r²SCAN gives YSc₂Ir in Pnma a net magnetization of 0.07 μB/atom.
r²SCAN predicts that Ba2AlTaO6 in Fm-3m has a lowest zone-center optical phonon frequency (negative if imaginary) of 140.6 1/cm, a direction-averaged optical dielectric constant of 4.313, an orientationally averaged refractive index in the long-wavelength limit of 2.077 and an optical birefringence (extraordinary minus ordinary) of 0.000.
r²SCAN predicts that YHfGe₄ in Amm2 has an elastic stiffness constant C11 of 203 GPa, an elastic stiffness constant C12 of 64.2 GPa, an elastic stiffness constant C13 of 59.9 GPa, an elastic stiffness constant C22 of 174 GPa, an elastic stiffness constant C23 of 65.5 GPa and an elastic stiffness constant C33 of 133 GPa.
r²SCAN+rVV10 gives melt-quenched amorphous Al₀.₅₃Si₀.₃₉B₀.₀₈O₀.₉₅₆N₀.₄₉₃ (remark: a learned potential made the glass) a high-frequency dielectric constant ε∞ of 3.07 and a static dielectric constant κ of 7.68.
r²SCAN+rVV10 with HSE06 band edges predicts that R-3m CuCrO2(1-102) on I-4 ZnAl2Te4(100) has a valence band step from ZnAl₂Te₄ to CuCrO₂ of 0.630 eV and a conduction band step from ZnAl₂Te₄ to CuCrO₂ of 1.69 eV.
r²SCAN+rVV10 shifted to the HSE06 gap gives difluorobenzene (C₆H₄F₂) in P2₁/c a n∞ of 1.71, an ε_inf of 2.92, an optical constant n at 589 nm of 1.75, a Δn (long-wavelength limit) of 0.310, a Δn at 589 nm of 0.341 and an Abbe number of 26.
MACE-MPA-0 (machine-learned potential) predicts that In₃BNP₃ in Cm has an enthalpy of formation of -0.05 eV per atom.
HSE predicts that a selenium vacancy (VSe) in ZnBeSe₂ in I-42d (remark: further charges may be stable) has a transition level ε(+2/0) measured from the VBM of 1.41 eV, a transition level ε(+2/0) measured down from the CBM of 2.20 eV, a transition level ε(0/-2) measured from the VBM of 3.05 eV and a transition level ε(0/-2) measured down from the CBM of 0.56 eV.
GGA-PBEsol gives GaBAs₂ in P-4m2 a lowest zone-center optical phonon frequency (negative if imaginary) of 107.8 1/cm, a direction-averaged lattice contribution to the thermal conductivity at 300 K of 52.32 W/(m·K), a κL (⊥ c, 300 K) of 56.19 W/(m·K) and an average lattice thermal conductivity of the isotopically pure crystal at 300 K of 55.14 W/(m·K).
r²SCAN gives CaAg₄Al₂ in I4/mmm an enthalpy of formation of -0.23 eV per atom.
Measurements on SmScO3 (Pnma) find a volume of 12.70 Å³/atom (diffraction). r²SCAN gives perovskite samarium scandate an average volume per atom of 12.7 Å^3/atom.
HSE gives La₄Ti₅O₂S₁₂ in Amm2 a calculated band-gap energy of 1.06 eV.
Experiment gives Ca2P2O7 (phase not stated) a refractive index of 1.585 (at 589 nm). HSE predicts that calcium diphosphate (Ca₂P₂O₇) in C2/m has an ε_inf of 2.56, a refractive index of 1.60, a double refraction of 0.027, a reflectance R (hν < Eg) of 0.053 and an optical polarizability of 11.7 Å³ per formula unit.
r²SCAN+rVV10 gives the I4₁md NbAs(001)/Pm-3m TaIr₃(100) interface a shortest film–substrate distance of 2.44 Å.
r²SCAN gives La₂Al₃Ge₄ in Cmce an elastic stiffness constant C11 of 101 GPa, an elastic stiffness constant C12 of 47.8 GPa, an elastic stiffness constant C22 of 140 GPa, an elastic stiffness constant C23 of 49.7 GPa and an elastic stiffness constant C33 of 109 GPa.
r²SCAN gives Na2Mn2VSe4 in C2/m a splitting between the top valence band and the next same-spin band of 0.08 eV.